Computed values

technetium(IV) chloride (TcCl4) (Cmce) by r2SCAN+rVV10 -> net magnetic moment μ 0.00 μ_B/atom
CaGa (Cmcm) by PET-OMAD-S (machine-learned potential) -> B0 37 GPa
copper aluminum telluride (CuAlTe2) (R-3m) by SevenNet-l3i5 (machine-learned potential) -> lowest optical phonon frequency at Γ (imaginary shown as negative) 46.60 cm^-1
Ni3In2Pb (P6/mmm) by r²SCAN -> density ρ 9.71 g cm⁻³, formation energy with respect to competing phases 21 meV atom⁻¹, energy of cohesion 3.72 eV per atom, DOS at the Fermi level 0.63 per eV per atom
SrOsO3 (Pm-3m) by r²SCAN -> maximum magnetic moment on an individual atom 0.85 Bohr magnetons, volume magnetization μ0M 0.00 T, absolute spin polarisation at the Fermi level 0.0 %, energy advantage of parallel spin alignment over the best alternative arrangement -8 meV per magnetic atom
Ti2Cd (I4/mmm), +1.6% biaxial strain in the (001) plane by PW91 -> calculated band gap 0.00 eV
Sc2Ti2B5C (P-3m1) by PBEsol -> fully quasi-harmonic average linear thermal expansivity at 300 K using the PBEsol functional 5.3 10⁻⁶/K, degree of compensation of positive thermal expansion by NTE modes at T = 300 K, calculated with PBEsol 0.0 %
Li2CuVS4 (P-42m) by r2SCAN+rVV10 -> density ρ 2.33 g cm⁻³, formation energy with respect to competing phases 21 meV atom⁻¹, energy of cohesion 4.13 eV per atom
3R-copper(I) gallium oxide, under 5 GPa pressure by PET-OMAD-S (machine-learned potential) -> lowest optical phonon frequency at Γ (imaginary shown as negative) 119.0 cm^-1, orientation-averaged phonon thermal conductivity at 300 K 18.04 W m-1 K-1, lattice thermal conductivity perpendicular to the c axis at 300 K 15.60 W m-1 K-1, lattice thermal conductivity in the c direction at 300 K 22.92 W m-1 K-1, κl,avg (300 K, no isotope scattering) 18.32 W m-1 K-1
cubic boron monoarsenide (F-43m), (001) in-plane biaxial strain of -1.5% by revPBE -> electron effective mass 0.29 mₑ
Zn3SeTe2(11-20) (P3m1), slab thickness = 6.4 Å by HSE06@PBE -> calculated band gap 2.52 eV
CSi3 (P3m1) by PBEsol -> volume per atom 14.5 Å^3/atom
K3Cu3P2 (R-3m) by HSE06 -> net magnetic moment μ 0.00 μ_B/atom
LiAgGa2S4 (I-4) by r²SCAN -> volume per atom 20.8 Å^3/atom
LaVTcB6 (Imm2) by r²SCAN -> incompressibility 233 GPa, shear modulus G 177 GPa, elastic modulus (E) 424 GPa
Nd3BiO4Cl4 (Pmm2) by r²SCAN -> density ρ 6.27 g cm⁻³, formation energy with respect to competing phases -8 meV atom⁻¹
Rb2NaGaBi2 (Ibam) by r2SCAN+rVV10 -> density ρ 5.24 g cm⁻³, formation energy with respect to competing phases -22 meV atom⁻¹, energy of cohesion 2.29 eV per atom
MnFe2O4 (I-42d) by r2SCAN+U -> density ρ 4.25 g cm⁻³, formation energy with respect to competing phases 97 meV atom⁻¹; vs measured: MnFe2O4 (spinel, Fd-3m): density = 4.8 g/cm³
Ru3Co4(100) (C2/m), slab thickness = 8.2 Å by r²SCAN -> calculated band gap 0.00 eV
TaRhCo2 (P4/mmm) by r²SCAN -> Debye temperature ΘD from the average sound velocity 486.1 K
AlSb (F-43m), at 1 GPa by PBEsol -> isotropic Poisson ratio (VRH) 0.285, polycrystalline longitudinal elastic wave velocity vl 4.752 km s⁻¹, shear sound speed (polycrystalline) 2.606 km s⁻¹, Debye temperature ΘD from the average sound velocity 282.7 K; vs measured: AlSb (F-43m) at ambient pressure: Poisson's ratio = 0.268 (isotropic average of measured elastic constants), longitudinal speed of sound = 4.85 km/s (298 K), transverse speed of sound = 2.84 km/s; AlSb (zincblende, F-43m) at ambient pressure: Debye temperature = 292 K (300 K)
ordered Ge0.5Si0.5S2 (I-4) by r2SCAN+D4 -> volume per atom 22.6 Å^3/atom
ReAl2 (I4/mmm) by r²SCAN -> maximum magnetic moment on an individual atom 0.49 Bohr magnetons, volume magnetization μ0M 0.23 T, absolute spin polarisation at the Fermi level 54 %
lead titanium oxide (PbTiO3) (P4mm), under 4 GPa pressure by PBEsol -> volume per atom 12.0 Å^3/atom; vs measured: PbTiO3 (P4mm) at ambient pressure: volume = 12.62 Å³/atom (298 K, diffraction)
Na3CaW4O7N5 (P1) by r2SCAN, of the electrons alone, at long wavelengths -> n_max − n_min 0.263, refractive index 2.652
YbRu2SiP (I4mm) by r²SCAN -> density ρ 9.04 g cm⁻³, formation energy with respect to competing phases -48 meV atom⁻¹, energy of cohesion 5.56 eV per atom, DOS at the Fermi level 0.77 per eV per atom
Ca2ZnN2 (I4/mmm) by PBEsol -> Debye temperature ΘD from the average sound velocity 478.6 K
ErIrSn (P-62m) by PBE -> density ρ 12.61 g cm⁻³, DOS at the Fermi level 0.62 per eV per atom
BaMg2Ge2 (I4/mmm) by r²SCAN -> B0 48 GPa
LiAsSe2 (Cc) by r2SCAN+rVV10 -> heat of formation -0.64 eV per atom
AlB2-type yttrium diboride (P6/mmm) by r2SCAN+rVV10 -> density of states within about 0.4 eV of the Fermi energy 0.291 states/eV per atom
Ca2ScAsO6 (R-3) by r²SCAN (remark: without LO-TO splitting) -> highest-frequency Γ mode without LO–TO splitting 805 cm^-1